Q: What does r2SCAN+D3(BJ) give for ordered Ge₀.₅SiSn₀.₅C in P3m1?
A: The DOS near EF (about ±0.2 eV) is 0.122 states/eV per atom.

Q: What does PBEsol give for Pt₂NiSn in P4/mmm?
A: The lowest zone-center optical phonon frequency (negative if imaginary) is 77.25 cm⁻¹.

Task: estimate the r²SCAN result for Ni₅RuGa₆ in Cmmm.
Answer: lightness (L*) 73, CIE a* 4, b* 4 and CIELAB chroma C* 6

Q: What does r²SCAN give for Ti2AgIn3 in P4/mmm?
A: The magnetic moment is 0.00 μ_B/atom.

Q: What does PBEsol give for CoIrGe₂ in Pmn2₁ (+2% [010] uniaxial strain, lateral dimensions fixed)?
A: The lowest zone-center optical phonon frequency (negative if imaginary) is 78.62 cm⁻¹.

Task: estimate the r²SCAN result for PdAg₄Au in C2/m.
Answer: average interband dielectric loss factor ε″ over the 800–2500 nm band 23

Q: What does r2SCAN+rVV10 give for a tantalum nitride (101̄1) [P6̄m2]/zinc aluminate (110) [Fd3̄m] stack, coincidence cell 2 (remark: this method failed a lab check: work of separation)?
A: The W_sep is 3.21 J m⁻².

Q: What does DD-RSH-CAM give for As on Te's site in Cs2Te2 in Pbam?
A: The (+/0) defect level above the top of the valence band is 0.40 eV, the (+/0) defect level below the bottom of the conduction band is 2.01 eV, the (0/−) defect level above the top of the valence band is 1.26 eV and the (0/−) defect level below the bottom of the conduction band is 1.16 eV.

Q: What does r2SCAN+rVV10 give for ordered CdTe₀.₇₅Se₀.₂₅ in P4̄3m?
A: The average phonon frequency of the Cd atoms is 96 cm⁻¹, the average phonon frequency of the Te atoms is 109 cm⁻¹ and the average phonon frequency of the Se atoms is 141 cm⁻¹.

Q: What does r²SCAN give for MAX-phase Zr₂GaC?
A: The majority-minus-minority spin polarisation of the current is 0.00 %, the lowest Drude plasma frequency in any crystal direction is 1.93 eV, the maximum directional plasma frequency ωp,max is 4.61 eV, the ρ × λ is 19.1 10⁻¹⁶ Ω m², the best-axis ρλ product is 14.2 10⁻¹⁶ Ω m² and the ρλ along the worst axis is 62.3 10⁻¹⁶ Ω m².

Task: estimate the r²SCAN result for ZrNiSi in Pnma.
Answer: bulk elastic modulus 173 GPa

Task: estimate the r2SCAN+U shifted to the HSE06 gap result for Li2CePuCl8 in P2/m.
Answer: optical absorption edge at 1 μm⁻¹ (direct transitions only) 5.27 eV, theoretical blueshift of the absorption onset from the bandgap 1.64 eV, optical absorption edge at 10 μm⁻¹ (direct transitions only) 5.44 eV, optical absorption coefficient for vertical transitions at a wavelength of 589 nm 0.00 per μm and ideal solar cell efficiency η (thickness L = 0.5 μm, direct absorption) 0.0 %

Task: estimate the r²SCAN result for NiIrGa in C2/m.
Answer: ρ × λ (worst axis) 17.3 ×10⁻¹⁶ Ω m² and degree of transport spin polarisation 57 %

Task: estimate the rVV10 result for a sheet of BiSeBr in P3m1 (2 layers) (remark: doubtful).
Answer: valence band maximum below the vacuum level 5.86 eV

Q: What does r²SCAN give for ordered BaMg₂Sn₀.₅Ge₁.₅ in P4̄m2?
A: The volume is 25.7 Å³ per atom.

Q: What does r²SCAN give for BiInTeO₆ in P3̄1c?
A: The absolute value of eQV_zz/h at the indium nucleus is 155 MHz, the max. NQR freq. (In) is 25.9 MHz, the principal component of the electric field gradient at the tellurium site is 2.98 ×10²¹ V/m², the tellurium electric field gradient (EFG) asymmetry parameter is 0.00, the principal component of the electric field gradient at the oxygen site is 10.6 ×10²¹ V/m² and the oxygen electric field gradient (EFG) asymmetry parameter is 0.89.

Task: estimate the PET-OMat-S (machine-learned potential) result for KLaS₂ in R3̄m (uniaxially strained by -3% along [11̄00]).
Answer: volume 29.0 Å³ per atom
Experiment gives unstrained KLaS2 (R-3m) a volume of 28.79 Å³/atom (300 K, diffraction).

Task: estimate the r²SCAN result for Mg(IO3)2 in P21.
Answer: highest polar LO phonon frequency 864 cm⁻¹

Task: estimate the BLYP result for TaPd in P4/nmm.
Answer: lowest zone-center optical phonon frequency (negative if imaginary) 108.7 cm⁻¹

Task: estimate the r2SCAN + SOC result for VMnCoRu in F-43m.
Answer: orbital moment per V atom (M ∥ a) -0.003 μB, orbital moment per Mn atom (M ∥ a) 0.013 μB, orbital moment per Co atom (M ∥ a) 0.044 μB and orbital moment per Ru atom (M ∥ a) -0.007 μB

Task: estimate the r2SCAN+U result for CoVAsO₆ in P3̄1c.
Answer: number of 3d electrons per cobalt atom in filled states 7.1, band center ε_3d − E_VBM of occupied Co states -2.25 eV, number of 3d electrons per vanadium atom in filled states 2.8, band center ε_3d − E_VBM of occupied V states -3.74 eV, number of 4s electrons per arsenic atom in filled states 0.6 and band center ε_4s − E_VBM of occupied As states -9.43 eV

Q: What does r2SCAN+rVV10 give for PdS2Cl6 in P-1?
A: The electron effective mass me* at 8° from c is 0.86 m_0, the electron effective mass along an axis tilted 25 degrees from [110] is 2.7 m_0 and the electron effective mass along an axis tilted 26 degrees from [11̄0] is 15 m_0.

Q: What does r²SCAN give for PrIr₃B₂ in P6/mmm (remark: 4f moments left out)?
A: The magnetic moment is 0.00 μ_B/atom.

Task: estimate the r2SCAN+rVV10 result for LiPd₂S₃ in R3̄m.
Answer: E_above_hull 122 meV atom⁻¹, cohesive energy (E_coh) 3.87 eV per atom and ρ_calc 4.68 g/cm³

Q: What does PBEsol give for manganese replacing tungsten in CaWO₄ in C2/c (site fraction 1/4) (remark: doubtful: it relaxed to a cell whose proportions differ from the given one's by over 8%)?
A: The total spin magnetic moment of the cell is 1 μB and the highest spin moment of any atom is 0.727 μB.

Task: estimate the r²SCAN result for LiSiNO in Pmmn (on the lattice of LiTiNO).
Answer: average distance from each atom to its closest neighbor 1.958 angstrom and ⟨dNN⟩ (Si site, 6-fold coordination) 1.965 angstrom

Q: What does PBEsol, for the best-conducting or the mean polarisation give for NaB₆ in Pm3̄m (wavelength: 800, thickness: 10)?
A: The lowest plasmon energy for the most conductive or the average polarisation is 2.14 eV.

Task: estimate the r2SCAN+rVV10 result for melt-quenched amorphous silver-tellurium-selenium (21 at.% Ag, 70 at.% Te and 9 at.% Se) (remark: a learned potential made the glass).
Answer: volumetric mass density 6.435 g/cm³, Young's modulus (Y) 27.8 GPa, average number of nearest neighbors per atom 3.44, average bond length 2.837 angstrom and energy of formation from the elements 0.0621 eV per atom

Q: What does r²SCAN give for NaErSe₂ in R3̄m (calculated at 600 K)?
A: The third-order anharmonic force in classically sampled thermal configurations as a percent of the harmonic force is 29, the 4ph percentage of the scattering rate of heat-carrying modes is 19 and the tunnelling contribution as a percentage of thermal conductivity is 9.

Q: What does r2SCAN+U give for Zn2CoO4 in P4122 (at 600 K)?
A: The third-order anharmonic force in classically sampled thermal configurations as a percent of the harmonic force is 23, the 4ph percentage of the scattering rate of heat-carrying modes is 10 and the tunnelling contribution as a percentage of thermal conductivity is 12.

Q: What does r²SCAN give for pyrochlore In₂Ge₂O₇?
A: The ion-clamped dielectric constant is 4.30, the ε0 − ε∞ is 15.5, the index of refraction is 2.07, the birefringence is 0.000, the below-bandgap Fresnel reflectance is 0.122 and the electronic polarizability is 14.4 Å³ per formula unit.

Task: estimate the r²SCAN result for FeGaGe in Fddd.
Answer: volume 14.6 Å³ per atom